Q: What does PBEsol, at 300 K with vibrations give for shandite (Ni$_{3}$Pb$_{2}$S$_{2}$)?
A: The V(300 K) from PBEsol including phonons is 17.51 Å³/atom.
In experiments on Ni3Pb2S2 (R-3m), the volume is 17.51 Å³/atom (diffraction).

Q: What does PBEsol, at 300 K with vibrations give for Ba$_{4}$Sb$_{3}$ in I$\bar{4}$3d?
A: The V(300 K) from PBEsol including phonons is 39.94 Å³/atom.

Q: What does PBEsol, at 300 K with vibrations give for Pr$_{2}$MgAu$_{5}$Zn$_{2}$ in R$\bar{3}$m?
A: The V(300 K) from PBEsol including phonons is 20.50 Å³/atom.

Task: estimate the PBEsol, at 300 K with vibrations result for ThNiSi$_{2}$ in Cmcm.
Answer: V(300 K) from PBEsol including phonons 17.11 Å³/atom

Q: What does PBEsol, at 300 K with vibrations give for YB12 in Fm-3m?
A: The V(300 K) from PBEsol including phonons is 8.08 Å³/atom.
As measured, it has a volume of 8.11 Å³/atom (diffraction).

Q: What does PBEsol, at 300 K with vibrations give for HoPd5Ge3 in Amm2?
A: The V(300 K) from PBEsol including phonons is 16.24 Å³/atom.

Task: estimate the PBEsol, at 300 K with vibrations result for Mg2Pd5CdPb2 in R3m.
Answer: V(300 K) from PBEsol including phonons 17.56 Å³/atom

Q: What does PBEsol, at 300 K with vibrations give for ScB$_{2}$C$_{2}$ in Pbcn?
A: The V(300 K) from PBEsol including phonons is 9.81 Å³/atom.

Q: What does PBEsol, at 300 K with vibrations give for SrCaTl16 in P4/mmm?
A: The V(300 K) from PBEsol including phonons is 29.17 Å³/atom.

Q: What does PBEsol, at 300 K with vibrations give for TaPdPt2 in P21/m?
A: The V(300 K) from PBEsol including phonons is 15.31 Å³/atom.

Task: estimate the PBEsol, at 300 K with vibrations result for antiperovskite Sm$_{3}$SnC.
Answer: V(300 K) from PBEsol including phonons 24.57 Å³/atom